Computed values

## BiBeF5 (P1)
r2SCAN+rVV10 results
volume: 12.9 Å³/atom

## In2AlN3 (Cmc2_1), ε_biax = +2.25% in the (100) plane
PBE+D4 results
volume: 14.1 Å³/atom

## Cs2Pd3P2 (P-3m1)
r2SCAN+rVV10 results
volume: 33.4 Å³/atom

## NaI (P63/mmc)
DFT-r2SCAN results
volume: 41.1 Å³/atom
lab value: NaI (Fm-3m): volume = 33.90 Å³/atom (diffraction)